Simulation summary

Formula; Space group; experiment; Functional; Cell volume per atom [A^3/atom]
cubic TiS2; Fd-3m; TiS2 (C2/m): volume 39.12 Å³/atom (diffraction); DFT (LDA); 18